Computed values

r2SCAN run on LaIrGe₃ in I4mm finished: electron–phonon coupling constant λ = 0.33, share of the total EPC constant due to the three lowest-frequency phonon branches = 25 %, Tc = 0.00 K, anisotropic Tc = 0.00 K, electronic specific heat coefficient γ including electron-phonon enhancement = 4.4 mJ/(K² mol of formula units), spin-summed Fermi-level DOS = 0.28 per eV per atom; vs experimental value: Sommerfeld coefficient 4 mJ/(mol K²) (below 8 K, from the heat capacity, on a polycrystal)